Calculated properties

Crystal  Symmetry  Case  Theory  Result  experimental value
LaBi2TaO7  Imma  -  HSE06  computed minimum vertical gap between the valence and conduction bands 2.99 eV; bandgap calculated with spin–orbit coupling (SOC) 2.16 eV; computed direct gap E_g,dir with spin-orbit coupling included 2.30 eV  -
C20H22Br2I2N8O4S2  P-1  -  HSE06  computed minimum vertical gap between the valence and conduction bands 3.19 eV; bandgap calculated with spin–orbit coupling (SOC) 2.95 eV; computed direct gap E_g,dir with spin-orbit coupling included 2.97 eV  -
Hg7InS6Cl5  P-1  -  r2SCANh  computed minimum vertical gap between the valence and conduction bands 2.51 eV  -
CuInTe2 (copper indium telluride)  I-42d  NSP calculation  HSE06+D3  computed minimum vertical gap between the valence and conduction bands 1.21 eV; density 6.21 g cm⁻³  CuInTe2 (I-42d): band gap = 0.95 eV; CuInTe2 (chalcopyrite, I-42d): density = 6 g/cm³
NaCeVF6  P-31c  -  HSE06  computed minimum vertical gap between the valence and conduction bands 3.72 eV  -
Na2Ba2B10O17(OH)2  C2  -  HSE06  computed minimum vertical gap between the valence and conduction bands 6.62 eV; bandgap calculated with spin–orbit coupling (SOC) 6.62 eV  -
Rb2NaBP2  C2/m  -  HSE06  computed minimum vertical gap between the valence and conduction bands 2.62 eV; bandgap calculated with spin–orbit coupling (SOC) 2.51 eV  -
RbCd2MnO4(OH)4  P-1  -  HSE06  computed minimum vertical gap between the valence and conduction bands 1.51 eV; bandgap calculated with spin–orbit coupling (SOC) 1.51 eV  -
Rb4InBr5  I4  -  r2SCAN+rVV10  computed minimum vertical gap between the valence and conduction bands 3.46 eV  -
BaZnGeSe4  Ama2  -  HSE06  computed minimum vertical gap between the valence and conduction bands 2.54 eV; bandgap calculated with spin–orbit coupling (SOC) 2.28 eV; computed direct gap E_g,dir with spin-orbit coupling included 2.52 eV  band gap = 2.46 eV (powder)
Fr2MoF6  I4/mmm  -  r2SCAN+U  computed minimum vertical gap between the valence and conduction bands 2.04 eV; bandgap calculated with spin–orbit coupling (SOC) 1.99 eV  -
K2PtCl4F2  I4/mmm  -  HSE06  computed minimum vertical gap between the valence and conduction bands 3.34 eV; bandgap calculated with spin–orbit coupling (SOC) 3.19 eV; computed direct gap E_g,dir with spin-orbit coupling included 3.19 eV  -
C4H7BrINS2  Cc  -  r2SCAN+rVV10  computed minimum vertical gap between the valence and conduction bands 2.64 eV; bandgap calculated with spin–orbit coupling (SOC) 2.60 eV  -
Sr6Bi2Al12O27  R3  -  HSE06  computed minimum vertical gap between the valence and conduction bands 4.76 eV; bandgap calculated with spin–orbit coupling (SOC) 4.21 eV; computed direct gap E_g,dir with spin-orbit coupling included 4.21 eV  -
HgCdTe2  Cm  -  GW (G0W0 from r2SCAN)  computed minimum vertical gap between the valence and conduction bands 0.68 eV; Z factor at the valence band edge 0.72; QP weight at the CBM 0.75; bandgap calculated with spin–orbit coupling (SOC) 0.43 eV; computed direct gap E_g,dir with spin-orbit coupling included 0.43 eV  -
NbMoO3BrF4  P-1  -  HSE06  computed minimum vertical gap between the valence and conduction bands 2.91 eV  -